DFT results

CaZnOS in Pnma by HSE06 -> computed direct gap Eg^dir 3.94 eV, computed energy gap including spin-orbit interaction 3.93 eV [experiment: CaZnOS (hexagonal, P63mc): band gap 3.7 eV]
Li2Mn3AlO8 in C2/m, no. 12 by HSE06 -> computed direct gap Eg^dir 2.54 eV
NaBa2LaS4 in P2/m, no. 10 by HSE06 -> computed direct gap Eg^dir 2.46 eV, computed energy gap including spin-orbit interaction 2.41 eV
Mg2Ge2As3P in C2, no. 5 by HSE06 -> computed direct gap Eg^dir 1.78 eV, computed energy gap including spin-orbit interaction 1.74 eV
Cu2NiAsO6 in C2/c by r2SCAN+U -> computed direct gap Eg^dir 0.74 eV
AuBr2 in P-1 by HSE06 -> computed direct gap Eg^dir 1.46 eV, computed energy gap including spin-orbit interaction 1.13 eV, computed spin-orbit-corrected direct band-gap energy 1.45 eV
TlAlO2 in R32, no. 155 by HSE06 -> computed direct gap Eg^dir 3.70 eV
C12H10CuN6S2 in C2/c, no. 15 by HSE06 -> computed direct gap Eg^dir 2.30 eV
Sb2O5 in C2/c by GW (G0W0 from r2SCAN) -> computed direct gap Eg^dir 2.76 eV, Z_VBM 0.75, quasiparticle residue at the bottom of the conduction band 0.81, computed energy gap including spin-orbit interaction 2.73 eV, computed spin-orbit-corrected direct band-gap energy 2.77 eV [experiment: Sb2O5 (phase not stated): band gap 3.0 eV (anodic passive film on the metal)]
RbCeScCl6 in C2/c by HSE06 -> computed direct gap Eg^dir 1.46 eV
Y2OTe2 in C2/m, no. 12 by HSE06 -> computed direct gap Eg^dir 0.98 eV, computed energy gap including spin-orbit interaction 0.62 eV, computed spin-orbit-corrected direct band-gap energy 0.90 eV
Sr3Al2Si3O12 in Ia-3d by HSE06 -> computed direct gap Eg^dir 6.40 eV
Fr2TlGdF6 in Fm-3m, no. 225 by HSE06 -> computed direct gap Eg^dir 6.11 eV, computed energy gap including spin-orbit interaction 5.61 eV
C22H32N2O11 in P1, no. 1 by HSE06 -> computed direct gap Eg^dir 5.58 eV, computed energy gap including spin-orbit interaction 5.52 eV
AsP in P-3m1 by HSE06 -> computed direct gap Eg^dir 1.87 eV, computed energy gap including spin-orbit interaction 0.24 eV, computed spin-orbit-corrected direct band-gap energy 1.86 eV [experiment: AsP (alloy, Cmce): band gap 0.23 eV (FTIR absorption); P0.5As0.5 (alloy, Cmce): band gap 0.26 eV (absorption edge from polarised infrared reflection)]
LiSH in Pcca, no. 54 by HSE06 -> computed direct gap Eg^dir 4.64 eV
MgGa2SiN4 in I-42m, no. 121 by HSE06 -> computed direct gap Eg^dir 4.42 eV, computed energy gap including spin-orbit interaction 4.24 eV
Tl2SrPuCl8 in P2/m, no. 10 by r2SCAN+rVV10 -> computed direct gap Eg^dir 0.33 eV
NaCa2LaS4 in P2/m, no. 10 by HSE06 -> computed direct gap Eg^dir 2.55 eV, computed energy gap including spin-orbit interaction 2.53 eV
SrSn3S4 in Pm, no. 6 by HSE06 -> computed direct gap Eg^dir 1.18 eV, computed energy gap including spin-orbit interaction 1.13 eV
BaCa2SnBr8 in P2/m by HSE06 -> computed direct gap Eg^dir 3.94 eV, computed energy gap including spin-orbit interaction 3.83 eV, computed spin-orbit-corrected direct band-gap energy 3.85 eV
Bi2NiMnO6 in R3, no. 146 by HSE06 -> computed direct gap Eg^dir 2.34 eV, computed energy gap including spin-orbit interaction 2.11 eV
B9C2N9 in Pm, no. 6 by HSE06 -> computed direct gap Eg^dir 4.22 eV
TiO in P1, no. 1 by HSE06 -> computed direct gap Eg^dir 1.04 eV
Sr3Cu2Sc2O5S2 in I4/mmm, no. 139 by HSEsol -> computed direct gap Eg^dir 3.16 eV [experiment: optical gap 3.1 eV (polycrystal, direct, bulk sample)]
HfFeIrAl in F-43m by HSE06 -> computed direct gap Eg^dir 1.53 eV, computed energy gap including spin-orbit interaction 1.40 eV, computed spin-orbit-corrected direct band-gap energy 1.43 eV
Lu3BO6 in Cmc21, no. 36 by HSE06 -> computed direct gap Eg^dir 6.35 eV, crystal density 9.07 g/cm3, energy relative to competing phases 77 meV/atom
CaZn2N2 in P-3m1, on the r2SCAN structure by PBE0 -> computed direct gap Eg^dir 2.55 eV [experiment: band gap 1.9 eV (crystalline CaZn2N2, powder, 300 K, optical absorption)]
orthorhombic SiAs2 in Pbam by HSE06 -> computed direct gap Eg^dir 1.82 eV
perovskite NaSbO3 in Pnma, no. 62 by HSE06 -> computed direct gap Eg^dir 3.05 eV, crystal density 5.68 g/cm3, energy relative to competing phases 71 meV/atom [experiment: NaSbO3 (brizziite, R-3): density 4.82 g/cm³ (specific gravity); NaSbO3 (ilmenite, R-3): band gap 3.6 eV]
Cu3PS4 in I-42m by HSE06 -> computed direct gap Eg^dir 2.46 eV, crystal density 4.13 g/cm3, energy relative to competing phases 8 meV/atom
ZnCr2O4 in Fd-3m, no. 227 by vdW-DF-cx -> computed direct gap Eg^dir 1.57 eV